Na3TlCl4 (Pmmm) by HSE06 => computed electronic band gap 3.7 eV
GdNO5H2 (P2_1), lattice parameters and atomic positions from r2SCAN+rVV10 by HSE06 => computed electronic band gap 5.6 eV
Pt2KTe3 (R-3m) by HSE06 => computed electronic band gap 0.9 eV
NbBaSb2 (R-3m) by r²SCAN => computed electronic band gap 0.0 eV
ZnMgSrSi2 (I-4m2) by HSE12s => computed electronic band gap 0.0 eV
AlZnIr2Co2Hf2 (P-4m2) by r²SCAN => computed electronic band gap 0.0 eV
CuBa2O2I2 (I4/mmm) by HSE06 => computed electronic band gap 1.6 eV
Al4CO4 (Cmc21), +1% uniaxial strain along [100], other dimensions held by HSE06 => computed electronic band gap 5.2 eV
FeAlSi2 (Cmcm), +4.5% uniaxial strain along [001] by PBEsol+DMFT => computed electronic band gap 0.0 eV
Pb2YbP2 (R-3m) by r2SCAN+rVV10 => computed electronic band gap 0.0 eV
double perovskite MoFeSr2O6 (I4/mmm) by r²SCAN => computed electronic band gap 0.0 eV; vs measured: band gap 0 eV (a metal, no gap)
chalcopyrite InCuSe2 (I-42d), (110)-plane biaxial strain: +0.8% by HSE06 => computed electronic band gap 0.8 eV; vs measured: unstrained InCuSe2 (chalcopyrite, I-42d): band gap 1.01 eV (quoted experimental gap-composition relation)
Bi2Pd3As2 (P2_1/c) by HSE06 => computed electronic band gap 0.0 eV
CaMgGe (P-62m), +1.6% uniaxial strain along [0001] by PBE0 (remark: doubtful: the run may have ended in a false, metastable or unconverged electronic or spin state) => computed electronic band gap 0.3 eV
HgAg2SiS2Se2 (Fmm2) by HSE06 => computed electronic band gap 1.1 eV
FeCu2F6 (C2/c) by HSE06 => computed electronic band gap 2.1 eV
Al2GaN3 (I-4m2) by HSE06 => computed electronic band gap 4.5 eV; vs measured: Al2GaN3 (alloy, P63mc): band gap 4.87 eV (film, optical transmittance and reflectance)
In3Ti (I4/mmm), (100) surface plane, film 6.2 angstroms in thickness by HSE06 => computed electronic band gap 0.0 eV
Li4NH (I4_1/a) by r²SCAN => computed electronic band gap 2.5 eV
Pb4MgSe2Te3 (R3m) by HSE06 => computed electronic band gap 1.2 eV
Ra2Rb2SO2 (C2/m) by r2SCANh => computed electronic band gap 1.9 eV
AlN (Fd-3) by r²SCAN => computed electronic band gap 3.2 eV; vs measured: AlN (2H, P63mc): band gap 6.05 eV (direct)
ZnGaInO4 (R3m) by DD-r2SCANH => computed electronic band gap 4.0 eV; vs measured: ZnGaInO4 (R-3m): band gap 3.27 eV (powder, optical gap)
AlAg2 (Pmmn), (001)-plane biaxial strain: -1% by MS0 => computed electronic band gap 0.0 eV
In2Al3As3Bi2 (Imm2), in the In2Al3As3Sb2 lattice by HSE06 => computed electronic band gap 0.4 eV
K2ZnS2 (Ibam) by HSE06 => computed electronic band gap 3.9 eV; vs measured: optical gap 3.9 eV (powder, diffuse reflectance)
Sc4BSb2 (I4/mmm) by LDA => computed electronic band gap 0.0 eV
AlTiTaO6 (P42nm) by HSE06 => computed electronic band gap 3.7 eV
ordered PtS0.2Se1.6Te0.2 (P3m1), (0001)-plane biaxial strain: +1% by LDA => computed electronic band gap 0.0 eV
CHF3 (P6_3), at p = 3 GPa by HSE06+D3 => computed electronic band gap 12.0 eV
Ag2SrTe2 (P-3m1) by evGW0@r2SCAN => computed electronic band gap 1.8 eV
PbTl3I5 (P2_12_12_1) by r2SCAN+rVV10 => computed electronic band gap 2.8 eV